First-principles data

Q: What does optB86b-vdW give for Ti4CuAl3 [P4/mmm]?
A: The near-Fermi-level density of states (DOS, window half-width ≈ 0.2 eV) is 0.819 states/eV per atom.

Task: estimate the Boltzmann equation in PET-MAD, on a structure that the potential relaxed and DFT didn't result for Mg3Sb2 [P-3m1] (temperature: 300).
Answer: average phonon thermal conductivity at room temperature from Boltzmann transport with an ML potential 1.36 W/m-K, κ_L along the highest-κ_L direction (BTE, MLIP, 300 K) 1.52 W/m-K, MLIP-BTE phonon thermal conductivity at room temperature, minimised over all directions 1.28 W/m-K, ratio of largest to smallest principal lattice thermal conductivity at room temperature from the phonon Boltzmann equation with a machine-learnt potential 1.19, isotopically pure mean κ_L at room temperature (MLIP, BTE) 1.37 W/m-K and mean ratio of phonon linewidth to phonon frequency at room temperature from the Boltzmann equation with MLIP force constants 6.31 %
As measured, it has a thermal conductivity of 1.4 W/(m K) (300 K).

Task: estimate the GGA-PBEsol result for CrGe2 [P6222].
Answer: bulk modulus K 162 GPa

Task: estimate the HSE result for a neutral missing indium atom (v_In) (next to 1 Hg and 5 Te) in In4HgTe3 [P2/c] (32-atom simulation cell).
Answer: near-Fermi-level density of states (DOS, window half-width ≈ 0.4 eV) 0.319 states/eV per atom

Task: estimate the r²SCAN result for Na3Mg2P5O16 [P2/c] (T/K = 300).
Answer: upper cut-off frequency enclosing 50% of the integrated spectral thermal conductivity κ(ω) for 100 nm grains 64 cm-1 and upper cut-off frequency enclosing 90% of the integrated spectral thermal conductivity κ(ω) for 100 nm grains 310 cm-1

Q: What does AM05 give for zinc-blende ZnS [F-43m]?
A: The computed minimum vertical gap between the valence and conduction bands is 2.17 eV.
Experimentally, it has a band gap of 3.6 eV (sphalerite).

Q: What does r²SCAN + SOC give for conduction electrons in IrBi2 [P21/c] (remark: The undoped crystal's own electrons and holes change the coefficient by 10 μV/K or more up to 10¹⁹ per cm³ at 300 K, up to 10²⁰ at 600 K and up to 10²⁰ at 900 K, and the second set's often at heavier doping and lower temperature too. Those values, of which some even have their sign reversed, hang on the overlap, and on giving electrons and holes the same relaxation time. HSE06 gives these bands a gap of 0.07 eV)?
A: The 900 K Seebeck coefficient when doped to 1e+18 carriers per cubic centimeter is -10 μV/K, the 900 K Seebeck coefficient when doped to 1e+19 carriers per cubic centimeter is -16 μV/K, the 900 K Seebeck coefficient when doped to 1e+20 carriers per cubic centimeter is -77 μV/K and the 900 K Seebeck coefficient when doped to 1e+21 carriers per cubic centimeter is -118 μV/K.

Q: What does HSE give for a neutral missing rhodium atom (v_Rh) (next to 4 Mo and 8 Rh) in MoRh2 [Cmcm] (Rh-rich limit, 36-atom supercell) (remark: doubtful: it includes the strain energy of another functional's geometry)?
A: The defect formation energy is 2.75 eV.

Q: What does r²SCAN give for Ag2FeGeSe4 [Pmn21]?
A: The largest on-site spin moment (sphere-integrated) is 3.30 μB and the energy change from the most favourable altermagnetic order to the most favourable competing order is -7.7 meV per magnetic atom.

Q: What does HSE give for alpha-MoO3?
A: The computed band gap is 3.28 eV.
As measured, it has a band gap of 3.2 eV (orthorhombic alpha-MoO3).

Task: estimate the r²SCAN shifted to the HSE06 gap result for AgAsSe2 [R-3m].
Answer: computed offset of the absorption onset above the band gap 0.85 eV, E_onset (direct absorption, α = 10/μm) 1.44 eV, 589 nm absorption coefficient due to k-conserving transitions 72 per μm and ideal solar cell efficiency for a 0.5 μm thick absorber with direct absorption only 4.3 %

Task: estimate the HSE06+D3 result for KNaTe [Pnma].
Answer: computed band gap 3.13 eV

Task: estimate the r²SCAN result for the interchange of one Cu atom and one La atom in LaCuO3 [R-3c] (charge: 0).
Answer: E_f (close antisite pair) 5.93 eV

Task: estimate the r²SCAN result for NaTaO2 [P21/m].
Answer: shear modulus of elasticity 94 GPa and Young's modulus 231 GPa

Task: estimate the r²SCAN result for Sr3Ir2Ge4 [C2/m].
Answer: DOS at E_F 0.42 per eV per atom

Task: estimate the HSE result for the (112) surface of Hf3TiO8 [I-42m] (ending in O over O and 2 O, from the bulk band edges).
Answer: surface ionization potential (IP) 8.25 eV

Q: What does HSE give for MgVSi2O6 [C2/c]?
A: The computed minimum vertical gap between the valence and conduction bands is 3.59 eV.

Task: estimate the HSEsol result for Mg27Cd8SnTe36 [P-4m2].
Answer: computed E_g (with SOC) 1.49 eV, mass density 4.31 g/cm^3 and decomposition energy (negative if stable) 18 meV atom⁻¹

Q: What does SevenNet-l3i5 (machine-learned potential) give for Mg4ZnS5 [R3m] (ε = +1.5% along [11-20], all other strain components zero)?
A: The energy relative to the unstrained structure is 1.433 meV atom⁻¹ and the uniaxial stress (tension positive) is 1.345 GPa.

Task: estimate the r²SCAN+rVV10 result for YGaBr [P-3m1].
Answer: Y 4d electron count per atom (filled states) 1.9, occupied Y 4d band center relative to the Fermi level -3.11 eV, Ga 4s electron count per atom (filled states) 1.0, occupied Ga 4s band center relative to the Fermi level -7.19 eV, Ga 4p electron count per atom (filled states) 2.4 and occupied Ga 4p band center relative to the Fermi level -2.99 eV

Q: What does r²SCAN give for TiGe2 [P6222]?
A: The formation enthalpy is -0.38 eV/atom.

Q: What does r²SCAN give for Mg2Pd5P2 [P4/mmm]?
A: The shear modulus of elasticity is 48.1 GPa, the Young's modulus is 130 GPa, the Poisson's ratio ν is 0.35, the mass density is 7.75 g/cm^3, the K is 139 GPa and the universal anisotropic index is 0.28.

Q: What does r²SCAN shifted to the HSE06 gap give for RbNa2GaO3 [Cmcm]?
A: The static index of refraction (electronic only) is 1.68, the high-frequency dielectric constant ε_∞ is 2.82, the real refractive index (589 nm) is 1.71, the long-wavelength birefringence is 0.019, the birefringence at 589 nm is 0.020 and the Abbe number is 33.

Task: estimate the AMSET without the carriers' screening of phonons (r²SCAN's bands fitted to HSE06's, with spin-orbit coupling) result for RbCuHfSe3 [P21/m].
Answer: n-type carrier mobility at 600 K computed with AMSET 6 cm2/V·s, n-type PF_max at 600 K calculated with AMSET 4.9 μW/(cm K²), AMSET-predicted Seebeck coefficient α at 600 K for 10¹⁹ cm⁻³ electron doping -415 μV/K, ZT at optimal n-type doping (T = 600 K, assumed κ_L) 0.24, electron mobility μ_e at 600 K along the second-highest-mobility axis (AMSET) 2 cm2/V·s and inverse electron lifetime due to polar phonons in the impurity-free crystal at 600 K 400.6 per ps

Q: What does r²SCAN give for Cd2WNbN4 [P-6m2]?
A: The mass density is 9.902 g/cm^3, the average distance from each atom to its closest neighbor is 2.212 Å, the a is 3.040 Å, the c is 11.68 Å and the average Nb-site bond length (6 nearest neighbors) is 2.160 Å.

Q: What does HSE give for NaThCoH6 [F-43m]?
A: The computed minimum vertical gap between the valence and conduction bands is 2.15 eV and the computed E_g (with SOC) is 1.98 eV.

Q: What does r²SCAN give for Y2ScHfAs4 [P2/m]?
A: The CIE L* is 68, the a* coordinate in CIELAB color space is -2, the colour coordinate b* is -3 and the colour coordinate C* (CIELAB) is 4.

Q: What does anisotropic Eliashberg theory in r²SCAN give for Sc5Se7 [C2/m]?
A: The r2SCAN superconducting critical temperature from the anisotropic Eliashberg equations is 0.0 K.

Task: estimate the r²SCAN+rVV10 result for In2AmTe4 [Cccm].
Answer: Am-site μ_spin magnitude (incl. SOC) 6.51 μB

Task: estimate the r²SCAN result for CrFe4 [Fmmm].
Answer: mean Bader charge on chromium atoms 0.23 e and mean Bader charge on iron atoms -0.06 e

Q: What does r²SCAN give for LaNi3PtB [P6/mmm]?
A: The Drude plasma energy ħΩ_p is 3.42 eV, the square root of the mean-square Fermi velocity is 4.03 ×10⁵ m/s, the ρ·λ is 18.7 ×10⁻¹⁶ Ω m², the minimum unscreened plasma frequency is 2.19 eV, the largest principal plasma frequency is 5.06 eV and the resistivity scaling figure of merit ρλ for the best axis is 9.34 ×10⁻¹⁶ Ω m².

Task: estimate the r²SCAN result for the YScS3(121) surface [Pnma] (S-terminated, with 2 S, S and S beneath, from the bulk band edges).
Answer: surface ionization potential (IP) 6.33 eV